First-principles data

r2SCAN meta-GGA gives Mg3Rh2Cd3 (No. 189) a field gradient Vzz (Cd) of 12.1 ×10²¹ V/m² and a field gradient's asymmetry (Cd) of 0.02.
r2SCAN+rVV10 predicts that Ba2CuAu3Bi4 (No. 115) has a reflectance (450 nm) of 50 %, a reflectance (550 nm) of 50 %, a reflectance (633 nm) of 49 % and a reflectance (650 nm) of 50 %.
r2SCAN meta-GGA predicts that CsAu(IO3)4 (No. 5) has an elastic constant (C44) of 12.8 GPa, an elastic constant (C55) of 18.9 GPa, an elastic constant (C66) of 11.0 GPa, an elastic constant (C15) of 0.4 GPa, an elastic constant (C25) of -4.8 GPa and an elastic constant (C35) of 7.8 GPa.
DFT-LDA gives BaFe2Si (P63/mmc) a magnetic moment of 0.32 μB per atom.
r2SCAN+rVV10 predicts that C15H15Cl5Cu5N3S3 (No. 8) has an electrons per atom (filled shells, N 2p) of 3.0, a band centre from the valence band top (filled shells, N 2p) of -7.57 eV, an electrons per atom (filled shells, H 1s) of 0.6, a band centre from the valence band top (filled shells, H 1s) of -7.46 eV, an electrons per atom (filled shells, Cu 3d) of 9.8 and a band centre from the valence band top (filled shells, Cu 3d) of -1.44 eV.
SevenNet-l3i5+D3(BJ) (machine-learned potential) gives Sr3BaS4 (No. 221) a longitudinal speed of sound in a polycrystal of 4.600 km/s, a transverse speed of sound in a polycrystal of 2.555 km/s and an elastic Debye temperature of 277.3 K.
r2SCAN meta-GGA gives LaMg2Pt (No. 63) an interband ε2 (3 eV) of 9.1 and an interband ε2 (5 eV) of 5.6.
r2SCAN+U gives Ru-1212 (Sr2EuCu2RuO8) (No. 123) a volume of 12.3 Å³ per atom.
r2SCAN+rVV10 predicts that the (210) face of Rb3SbTe4 (No. 62) (remark: perhaps lowered by a distortion) has a surface energy of 0.27 J/m².
DD-RSH-CAM gives barium chromate(VI) (No. 88) a theoretical smallest direct gap of 5.634 eV. Measurements on BaCrO4 (Pnma) find a band gap of 2.63 eV (powder, UV-visible diffuse reflectance).
r2SCAN meta-GGA predicts that TaNb2W (Fm-3m) has an interband ε2 (0.5 eV) of 36, an interband ε2 (0.75 eV) of 14, an interband ε2 (1 eV) of 7.6, an interband ε2 (1.25 eV) of 8.5, an interband ε2 (1.5 eV) of 12 and an interband ε2 (2 eV) of 20.
r2SCAN meta-GGA gives Ca on Ga's site next to F on N's site in wurtzite GaN (P63mc) a metastable transition level above valence band (0/-1) of 2.35 eV.
r2SCAN meta-GGA predicts that Ti2CrGe2 (No. 127) has a colour CIELAB (L*) of 77, a colour CIELAB (a*) of -1, a colour CIELAB (b*) of 1 and a colour CIELAB (C*) of 1.
r2SCAN+rVV10 gives Pd5AgS (No. 123) (remark: doubtful) a density of states within about 0.2 eV of the Fermi level of 0.504 states/eV per atom.
r2SCAN meta-GGA gives tetragonal scheelite bismuth vanadium tetraoxide (-1% biaxial strain in the (001) plane) a lowest optical phonon at the zone centre (negative if imaginary) of 63.44 cm⁻¹, a mean electronic relative permittivity of 6.454, a long-wavelength refractive index (mean over directions) of 2.541 and a birefringence (extraordinary less ordinary index) of -0.208. In the lab, unstrained BiVO4 (phase not stated) shows a refractive index of 2.45 (at 670 nm, mean index).
r2SCAN+rVV10 gives WMo2Te4Se2 (No. 156) a volume of 24.7 Å³ per atom.
r2SCAN meta-GGA gives Y2Ti2Ge2N (No. 139) a reflectance (450 nm) of 43 %, a reflectance (550 nm) of 48 %, a reflectance (633 nm) of 46 % and a reflectance (650 nm) of 46 %.
r2SCAN+rVV10 gives RuHCl5 (No. 15) a formation energy of -0.71 eV per atom.
HSE06 hybrid DFT gives Sr7CaMnFe7O24 (No. 160) a theoretical band gap of 0.00 eV.
r2SCAN with HSE06 band edges gives substitutional carbon on the nitrogen site (C_N) in wurtzite-derived Zn3WN4 (site 4b at 0.24 0.67 0.62, in equilibrium with the phases into which the crystal would decompose) (remark: further charges may be stable) a formation energy with Fermi level in mid gap of 2.08 eV.
r2SCAN meta-GGA predicts that Ba2SrAg6 (No. 191) has a colour CIELAB (L*) of 82, a colour CIELAB (a*) of -3, a colour CIELAB (b*) of 5 and a colour CIELAB (C*) of 6.
r2SCAN+U gives Cs2RbV3F12 (No. 2) a shear modulus of 20.0 GPa, a Young's modulus of 50.0 GPa, a Poisson ratio of 0.25, a density of 3.94 g/cm³, a hydrostatic bulk modulus of 30.6 GPa and a universal anisotropy index of 0.88.
r2SCAN+rVV10 predicts that CaInSb (No. 63) has an electrons per atom (filled shells, In 5s) of 1.1, a band centre from the Fermi level (filled shells, In 5s) of -6.54 eV, an electrons per atom (filled shells, In 5p) of 2.1, an electrons per atom (filled shells, Sb 5s) of 1.6, a band centre from the Fermi level (filled shells, Sb 5s) of -9.69 eV and an electrons per atom (filled shells, Sb 5p) of 4.3.
r2SCAN meta-GGA predicts that Ta2WMo3 (No. 164) has a magnetic moment of 0.00 μB per atom.